pentatungsten trisilicide (110)/LuPd (110); r²SCAN+rVV10; work per unit area to separate the interface into two free surfaces: 3.25 J/m2; minimum atom–atom distance between film and substrate: 2.71 Å; contact potential difference Φ(W₅Si₃) − Φ(LuPd): 1.23 eV
CoO₆TiW [P3̄1c, no. 163], (0001)-oriented surface, half a plane of Co termination above 3 O; r²SCAN+U; m_loc of the uppermost Co sites: 2.44 μB
sulfur (S) [P2₁2₁2₁, no. 19]; r²SCAN+rVV10; E_above_hull: 29 meV atom⁻¹; cohesive energy: 3.05 eV per atom; crystallographic density Dx: 2.17 g/cm^3 [expt.: S (Fddd): cohesive energy 66 kcal/mol (heat of sublimation); S (octahedral (orthorhombic), Fddd): density 2.07 g/cm³ (273 K)]
BHf₂Ir₆ [Fm3̄m, no. 225]; r2SCAN; absorptive part of the interband relative permittivity at 0.5 eV: 18; absorptive part of the interband relative permittivity at 0.75 eV: 21; absorptive part of the interband relative permittivity at 1 eV: 21; absorptive part of the interband relative permittivity at 1.25 eV: 22; absorptive part of the interband relative permittivity at 1.5 eV: 18; absorptive part of the interband relative permittivity at 2 eV: 18
CClN [Pmmn, no. 59]; HSE06+D3 (remark: doubtful); reciprocal of the direction-averaged inverse hole effective mass: 4.430 m0
O'3-NaNiO2 [C2/m]; B3LYP; E_f: -1.46 eV per atom
Ag₂YZn₂ [I4/mmm, no. 139], (110) plane strained biaxially by -1.2%; HSE06; D(E) averaged from about 0.2 eV below to about 0.2 eV above EF: 0.443 states/eV per atom; strain energy Es: 2.794 meV atom⁻¹; direction-averaged in-plane stress σip (positive for tension): -1.913 GPa
CoCuY₂ [Amm2, no. 38]; r2SCAN; (ρλ)_max (worst transport axis): 26.5 ×10⁻¹⁶ Ω m²; current spin polarization: 32 %
CoMn₂Ni [P6̄m2, no. 187], constrained to the CoNiPt₂ lattice; MACE-MPA-0 (machine-learned potential); incompressibility: 49 GPa
iron chromite (FeCr₂O₄) [Fd3̄m, no. 227]; revPBE; G (polycrystalline average): 67.8 GPa; aggregate Young's modulus: 179 GPa; polycrystalline Poisson's ratio ν: 0.321; elastic modulus C11: 234 GPa; elastic modulus C12: 134 GPa; elastic modulus C13: 134 GPa [expt.: shear modulus 104.9 GPa (chromite, spinel, single crystal, 298 K), C11 322.5 GPa (chromite, single crystal, 298 K), C12 144 GPa (chromite, spinel, single crystal, 298 K)]
GaLaMg [Pnma, no. 62]; r2SCAN; average volume per atom: 25.6 Å^3/atom [expt.: GaLaMg (P-62m): volume 25.56 Å³/atom (diffraction)]
CsF₈In₂Mo [P1̄, no. 2]; r²SCAN+U shifted to the HSE06 gap; 589 nm refractive index along an indicatrix axis inclined at 41° to a: 1.57; n (λ = 589 nm, E at 51° to b): 1.59; refractive index at 589 nm at 28° to the c axis: 1.71